Calculated properties

TASK run on Rb2HgSiSe4 (I-42m, No. 121) finished: mean electron effective mass = 0.97 electron masses
LDA run on La8AsTe4S3 (R-3m, No. 166), bromine substitutional on sulfur, substitution level 1/6 finished: density of states within about 0.4 eV of the Fermi level = 0.424 states/eV per atom
r2SCAN+SOC run on PuGa (Pm-3m, No. 221) finished: density of states within about 0.2 eV of the Fermi level = 2.315 states/eV per atom, largest spin moment on one atom = 5.081 μB, largest orbital moment on one atom, in size = 1.489 μB
HSE06 run on Cu2HgSiSe2S2 (C2, No. 5) finished: calculated band gap = 1.20 eV
r2SCAN run on Sr2AuGa3 (P-6m2, No. 187) finished: nearest neighbours (Au–Ga) = 2.54 Å, nearest neighbours (Ga–Ga) = 2.54 Å, nearest neighbours (Sr–Ga) = 3.39 Å
r2SCAN run on Zr8Ga2C3N3 (P-3m1) finished: plasma frequency = 2.75 eV, rms Fermi velocity = 4.53 ×10⁵ m/s, resistivity times mean free path = 30.4 ×10⁻¹⁶ Ω m², lowest plasma frequency = 1.87 eV, highest plasma frequency = 3.10 eV, resistivity times mean free path along best axis = 24.5 ×10⁻¹⁶ Ω m²
r2SCAN run on Ti8ON3 (C2/m, No. 12) finished: shear modulus = 83 GPa, Young's modulus = 217 GPa
r2SCAN run on Sr3LaV3O12 (Cm, No. 8) finished: electrons per atom (filled shells, La 5d) = 1.1, band centre from the valence band top (filled shells, La 5d) = -2.59 eV, electrons per atom (filled shells, La 4f) = 0.2, band centre from the valence band top (filled shells, La 4f) = -1.69 eV, electrons per atom (filled shells, V 3d) = 3.0, band centre from the valence band top (filled shells, V 3d) = -2.89 eV
r2SCAN+rVV10 run on C4H8N3O3P (P21) finished: mean electron effective mass = 1.80 electron masses
AM05 run on CrSi (P2_13, No. 198) finished: formation energy = -0.41 eV per atom [experiment: formation enthalpy = -15 kcal/mol, or -0.325 eV/atom (298 K)]
r2SCAN+U run on CoPtF6 (R-3, No. 148) finished: bulk modulus = 42 GPa
r2SCAN run on Na3Ca2US6 (C2/m) finished: sizes of spin moments (with spin-orbit coupling, U) = 1.10 μB
r2SCAN+D3 run on NbFeSb (F-43m) finished: calculated band gap = 0.75 eV [experiment: band gap = 0.51 eV (at an unstated temperature, from high-temperature transport measurements)]
r2SCAN+rVV10 with HSE06 band edges run on P4/mmm MnPt(110)/P-62m CaAgP(10-10) Schottky contact (remark: this method failed a lab check: a barrier's change between two metals on one substrate) finished: electron barrier = -0.19 eV, hole barrier = 0.33 eV
r2SCAN run on SrPd2AuGe (P4/nmm, No. 129) finished: volume = 20.2 Å³ per atom
r2SCAN+rVV10 run on C14H19NO2 (P2_1, No. 4) finished: electron mass (along b) = 6.0 m_e, electron mass (along c) = 12 m_e